## S$_{4}$SrTl$_{2}$U (space group P2/m)
r²SCAN+rVV10 results
formation enthalpy: -1.47 eV atom⁻¹

## Sc$_{3}$Zr$_{13}$ (space group Amm2)
r2SCAN results
atomic volume: 23.6 Å³/atom

## AsTa (space group I4$_{1}$md)
r2SCAN results
a-axis lattice constant: 3.437 Å
length of lattice vector c: 11.76 Å
lab value: a = 3.435, c = 11.641 Å (body-centred tetragonal NbAs type, literature crystal structure determination)

## CuGeP (space group Cc)
r²SCAN+rVV10 results
total magnetic moment per atom: 0.00 μB per atom

## GaLa$_{2}$Pt$_{4}$Sb$_{3}$ (space group P$\bar{4}$m2)
r2SCAN results
mean imaginary part of the interband dielectric function from 800 to 2500 nm: 21

## GaZn$_{6}$ (space group R$\bar{3}$)
r2SCAN results
lightness (L*): 92
a*: -1
b* value: -2
C*$_{ab}$: 3

## Hf$_{4}$MnRh$_{3}$ (space group P4/mmm), +2.4% axial strain in the [110] direction
r2SCAN results
average transverse strain: -0.753 %

## O$_{6}$SbScV (space group C2/c)
r²SCAN+U results
electron mass in a direction 5° away from the perpendicular to the b–c plane: 1.5 mₑ
effective mass of electrons at an angle of 5° to the crystallographic c axis: 8.5 mₑ
electron effective mass m$_{e}$* along the b direction: 14 mₑ

## Br$_{10}$La$_{6}$Tc (space group P$\bar{1}$)
r²SCAN+rVV10 results
n-type DOS effective mass: 4.0 mₑ
conduction-band effective DOS at room temperature: 2e+20 cm^-3
ΔE to next CB (same spin): 0.07 eV
hole effective mass: 28 mₑ
m*$_{DOS}$,h: 10 mₑ
effective density of states for holes at room temperature: 8.1e+20 cm^-3

## O$_{8}$PdSrV$_{2}$ (space group P$\bar{3}$)
r²SCAN+D3(BJ)-ATM results
formation enthalpy: -2.19 eV atom⁻¹

## Ag$_{3}$NbO$_{4}$ (space group Imm2), in the In$_{3}$NbO$_{4}$ lattice
PBEsol results
computed E$_{g}$: 0.00 eV

## AsHf$_{2}$Zr (space group Cmcm), (041) surface
r2SCAN results
surface energy per unit area: 1.98 J/m^2

## Pb2CdTeO6 (space group C2/c)
r2SCAN results
Bader volume averaged over Pb sites: 20.6 Å3
Bader volume averaged over Cd sites: 14.0 Å3
Bader volume averaged over Te sites: 8.5 Å3
Bader volume averaged over O sites: 12.9 Å3

## IrRuV (space group Cmcm)
r2SCAN results
real dielectric function ε$_{1}$(633 nm): 8.0
ε″(633 nm): 42

## Ag$_{5}$Ti$_{2}$ (space group R$\bar{3}$m)
MACE-MPA-0 (machine-learned potential) results
frequency of the lowest Γ-point optical mode (negative values denote imaginary frequencies): 30.23 1/cm

## InP (110)/ZnGeAs$_{2}$ (101) interface
r²SCAN+rVV10 with HSE06 band edges results
VBO (InP relative to ZnGeAs$_{2}$): -0.48 eV
CBO (InP relative to ZnGeAs$_{2}$): -0.11 eV